DFT results

At the SevenNet-l3i5 (machine-learned potential) level, tetragonal Ga2CS (I-42d, #122) shows an elastic stiffness constant C44 of 65.56 GPa, a Poisson's ratio (Voigt–Reuss–Hill average) of 0.293, a longitudinal acoustic velocity (polycrystalline average) of 5.636 km/s, a v_t (polycrystal) of 3.051 km/s and a Debye temperature (elastic) of 400.8 K. At the PET-OMat-S (machine-learned potential) level, NbIrGa (P-62m) shows an elastic stiffness constant C44 of 80.31 GPa, a Poisson's ratio (Voigt–Reuss–Hill average) of 0.307, a longitudinal acoustic velocity (polycrystalline average) of 5.035 km/s, a v_t (polycrystal) of 2.657 km/s and a Debye temperature (elastic) of 352.3 K. At the PET-OMAD-S (machine-learned potential) level, tetragonal YTaAs (I4/mmm, #139) shows an elastic stiffness constant C44 of 64.50 GPa and a Poisson's ratio (Voigt–Reuss–Hill average) of 0.305. At the MACE-MPA-0 (machine-learned potential) level, trigonal Y2Se2Te (P-3m1, #164) shows an elastic stiffness constant C44 of 30.07 GPa, a Poisson's ratio (Voigt–Reuss–Hill average) of 0.353, a longitudinal acoustic velocity (polycrystalline average) of 3.807 km/s, a v_t (polycrystal) of 1.814 km/s and a Debye temperature (elastic) of 197.1 K. According to MEAM (force field), tetragonal MoPd4 (I4/m, #87) has an elastic stiffness constant C44 of 86.68 GPa, a Poisson's ratio (Voigt–Reuss–Hill average) of 0.373, a longitudinal acoustic velocity (polycrystalline average) of 5.010 km/s, a v_t (polycrystal) of 2.251 km/s and a Debye temperature (elastic) of 307.8 K. At the PET-OMat-S (machine-learned potential) level, Y4Zn3Ga (R-3m) shows an elastic stiffness constant C44 of 30.68 GPa, a Poisson's ratio (Voigt–Reuss–Hill average) of 0.250, a longitudinal acoustic velocity (polycrystalline average) of 4.302 km/s, a v_t (polycrystal) of 2.483 km/s and a Debye temperature (elastic) of 289.0 K. According to PET-OMat-S (machine-learned potential), WMoSi2C4 (P3m1) has an elastic stiffness constant C44 of 37.98 GPa, a Poisson's ratio (Voigt–Reuss–Hill average) of 0.350, a longitudinal acoustic velocity (polycrystalline average) of 6.710 km/s, a v_t (polycrystal) of 3.226 km/s and a Debye temperature (elastic) of 476.9 K. At the PET-OMAD-S (machine-learned potential) level, HfTi3P2 (I4mm) shows an elastic stiffness constant C44 of 81.13 GPa, a Poisson's ratio (Voigt–Reuss–Hill average) of 0.284, a longitudinal acoustic velocity (polycrystalline average) of 5.976 km/s, a v_t (polycrystal) of 3.280 km/s and a Debye temperature (elastic) of 441.2 K. At the MACE-MPA-0 (machine-learned potential) level, tetragonal Rh2Pt (I4/mmm, #139) shows an elastic stiffness constant C44 of 146.9 GPa, a Poisson's ratio (Voigt–Reuss–Hill average) of 0.311, a longitudinal acoustic velocity (polycrystalline average) of 5.308 km/s, a v_t (polycrystal) of 2.780 km/s and a Debye temperature (elastic) of 378.8 K. At the PET-OMat-S (machine-learned potential) level, SrMg2Cu2 (I4/mmm) shows an elastic stiffness constant C44 of 22.71 GPa, a Poisson's ratio (Voigt–Reuss–Hill average) of 0.309, a longitudinal acoustic velocity (polycrystalline average) of 4.056 km/s, a v_t (polycrystal) of 2.133 km/s and a Debye temperature (elastic) of 252.2 K. At the PET-OMat-S+D3(BJ) (machine-learned potential) level, trigonal Al2TeO6 (P-31m, #162) shows an elastic stiffness constant C44 of 204.1 GPa, a Poisson's ratio (Voigt–Reuss–Hill average) of 0.208, a longitudinal acoustic velocity (polycrystalline average) of 9.038 km/s, a v_t (polycrystal) of 5.488 km/s and a Debye temperature (elastic) of 854.9 K. According to Stillinger-Weber (force field), Cd4HgZnS6 (P3m1) (on the lattice of Cd4HgZnSe6) has an elastic stiffness constant C44 of 29.64 GPa, a Poisson's ratio (Voigt–Reuss–Hill average) of 0.213, a longitudinal acoustic velocity (polycrystalline average) of 4.412 km/s, a v_t (polycrystal) of 2.664 km/s and a Debye temperature (elastic) of 292.9 K. According to SevenNet-0 (machine-learned potential), YGaCl6 (R-3) (on the lattice of BiGaCl6) has an elastic stiffness constant C44 of 15.67 GPa, a Poisson's ratio (Voigt–Reuss–Hill average) of -0.009, a longitudinal acoustic velocity (polycrystalline average) of 2.961 km/s, a v_t (polycrystal) of 2.103 km/s and a Debye temperature (elastic) of 225.4 K. At the PET-OMat-S (machine-learned potential) level, HfTaNb (P3m1) shows an elastic stiffness constant C44 of 43.68 GPa, a Poisson's ratio (Voigt–Reuss–Hill average) of 0.366, a longitudinal acoustic velocity (polycrystalline average) of 3.894 km/s, a v_t (polycrystal) of 1.789 km/s and a Debye temperature (elastic) of 223.0 K. When HfTaNb (alloy, Im-3m) is measured, the Debye temperature is 189 K (calorimetric, relaxation calorimetry). According to PET-OMAD-S (machine-learned potential), rhombohedral Sr2AuO2F (R-3m, #166) has an elastic stiffness constant C44 of 12.80 GPa, a Poisson's ratio (Voigt–Reuss–Hill average) of 0.407, a longitudinal acoustic velocity (polycrystalline average) of 3.366 km/s, a v_t (polycrystal) of 1.335 km/s and a Debye temperature (elastic) of 169.3 K. At the MACE-MPA-0 (machine-learned potential) level, tetragonal ZrV4Ru5 (P4/mmm, #123) shows an elastic stiffness constant C44 of 65.37 GPa, a Poisson's ratio (Voigt–Reuss–Hill average) of 0.350, a longitudinal acoustic velocity (polycrystalline average) of 5.728 km/s, a v_t (polycrystal) of 2.753 km/s and a Debye temperature (elastic) of 377.4 K.